DFT results

Calculations on MoRh (P4/mmm) with r2SCAN meta-GGA yield an entropy at 298.15 K of 63.40 J/(mol K).
Calculations on AlN (aluminum nitride) (R3m) with r2SCAN meta-GGA yield an entropy at 298.15 K of 18.962 J/(mol K). Measurements on AlN (hexagonal, P63mc) find a standard entropy of 20.14 J/(mol K) (298 K).
With PET-OMAD-S (machine-learned potential), we obtain for β-cristobalite silica (SiO2) (I-42d) an entropy at 298.15 K of 43.41 J/(mol K). Experiment gives SiO2 (quartz, P3121) a standard entropy of 41.4 J/(mol K) (298 K, calorimetry).
With r2SCAN meta-GGA, we obtain for MoP (molybdenum phosphide) (P-6m2) an entropy at 298.15 K of 41.24 J/(mol K).
With DFT (PBEsol), we obtain for HgMgS2 (P3m1) an entropy at 298.15 K of 140.24 J/(mol K).
With r2SCAN meta-GGA, we obtain for Ca2NF (calcium nitride fluoride) (R-3m) an entropy at 298.15 K of 93.60 J/(mol K).
With r2SCAN meta-GGA, we obtain for NbAl (P63/mmc) an entropy at 298.15 K of 55.76 J/(mol K).
With PET-OMAD-S (machine-learned potential), we obtain for hexagonal InGaO3 (P63/mmc) an entropy at 298.15 K of 97.40 J/(mol K).
Calculations on Ir (R-3m) with DFT (PBEsol) yield an entropy at 298.15 K of 36.03 J/(mol K). When Ir (fcc, Fm-3m) is measured, the standard entropy is 35.48 J/(mol K) (298.15 K).
Calculations on B2CTe (I-42d) with DFT (PBEsol) yield an entropy at 298.15 K of 53.24 J/(mol K).
Calculations on NbVMo2 (P4/mmm) with DFT (PBEsol) yield an entropy at 298.15 K of 112.32 J/(mol K).
Calculations on SrAl2S4 (strontium thioaluminate) (I422) with PET-OMAD-S (machine-learned potential) yield an entropy at 298.15 K of 197.82 J/(mol K).
With DFT (PBEsol), we obtain for NiAs-type magnesium selenide (MgSe) an entropy at 298.15 K of 64.54 J/(mol K). Measurements on MgSe (rock salt, Fm-3m) find a standard entropy of 62.76 J/(mol K) (298 K).
Calculations on CuAl2-type Ta2Ni (I4/mcm) with r2SCAN meta-GGA yield an entropy at 298.15 K of 105.30 J/(mol K).
Calculations on T2-MgAl2C2 (P-3m1) with r2SCAN meta-GGA yield an entropy at 298.15 K of 68.45 J/(mol K).
With PET-OMAD-S (machine-learned potential), we obtain for GaAs (P63/mmc) an entropy at 298.15 K of 86.36 J/(mol K). Experimentally, Ga0.5As0.5 (alloy, F-43m) has a standard entropy of 32.09 J/(mol K) (298 K, handbook value).
With r2SCAN meta-GGA, we obtain for SrCa2Te3 (P-3m1) an entropy at 298.15 K of 253.32 J/(mol K).
Calculations on CaLuS2 (P4/mmm) with PET-OMAD-S (machine-learned potential) yield an entropy at 298.15 K of 128.12 J/(mol K).
Calculations on Pb3SSe2 (P-3m1) with r2SCAN meta-GGA yield an entropy at 298.15 K of 299.04 J/(mol K).
Calculations on 4H-SiC (P63mc) (at 5 GPa) with PET-OMAD-S (machine-learned potential) yield an entropy at 298.15 K of 17.002 J/(mol K). When SiC (phase not stated) at ambient pressure is measured, the standard entropy is 16.61 J/(mol K) (298.15 K).